{"compound": "wurtzite MgTe", "space_group": "P63mc", "system": "-1% uniaxial strain along [11-20]", "method": "DFT-HSE06", "volume [Å³ per atom]": 33.6, "lab value": "unstrained MgTe (P63mc): volume = 32.42 Å³/atom (diffraction)"}
{"compound": "C12H10Cl2N2S2", "space_group": "P21/c", "method": "r2SCAN+rVV10", "volume [Å³ per atom]": 12.1}
{"compound": "Ba2SnWS6", "space_group": "Pmn21", "method": "DFT-r2SCAN", "volume [Å³ per atom]": 26.0}
{"compound": "orthorhombic LaCuSnS₃", "space_group": "Pnma, no. 62", "method": "DFT-r2SCAN", "volume [Å³ per atom]": 22.2}
{"compound": "ferroelectric orthorhombic hafnium(IV) oxide", "system": "biaxial ε∥ = +2%, (100) plane", "method": "PET-OMAD-S (machine-learned potential)", "volume [Å³ per atom]": 11.2, "lab value": "unstrained HfO2 (P21/c): volume = 11.53 Å³/atom (diffraction)"}
{"compound": "cubic In₂Po₂O₇", "space_group": "Fd3̄m, no. 227", "method": "r2SCANh", "volume [Å³ per atom]": 13.3}
{"compound": "cubic Cs₄CaSn₃Br₁₂", "space_group": "Im3̄m, no. 229", "method": "r2SCAN+rVV10", "volume [Å³ per atom]": 38.2}
{"compound": "CaIn4Te3", "space_group": "I4/mcm", "method": "DFT-HSE06", "volume [Å³ per atom]": 30.8}
{"compound": "cubic PbPo (lead polonide)", "space_group": "F4̄3m, no. 216", "method": "r2SCANh", "volume [Å³ per atom]": 50.8, "lab value": "PbPo (Fm-3m): volume = 35.77 Å³/atom (diffraction)"}
{"compound": "monoclinic Sr₂GeO₄ (strontium orthogermanate)", "space_group": "P2₁/m, no. 11", "method": "WC", "volume [Å³ per atom]": 15.4}
{"compound": "cubic zinc thioindate", "space_group": "Fd3̄m, no. 227", "method": "r2SCAN+rVV10", "volume [Å³ per atom]": 21.3, "lab value": "volume = 21.21 Å³/atom (diffraction)"}
{"compound": "tetragonal Cu₂RhAl₃", "space_group": "P4/mmm, no. 123", "method": "DFT-r2SCAN", "volume [Å³ per atom]": 13.0}
{"compound": "Ba2AuCuAs2", "space_group": "Amm2", "method": "HSEsol", "volume [Å³ per atom]": 25.6}
{"compound": "trigonal CaMgAl₄C₄", "space_group": "P3̄m1, no. 164", "method": "DFT-r2SCAN", "volume [Å³ per atom]": 12.2}
{"compound": "CaCuZnAl", "space_group": "R3m", "method": "vdW-DF3-opt2", "volume [Å³ per atom]": 19.5}
{"compound": "tetragonal FePt₁₂Zn₃", "space_group": "P4/mmm, no. 123", "method": "DFT-r2SCAN", "volume [Å³ per atom]": 14.7}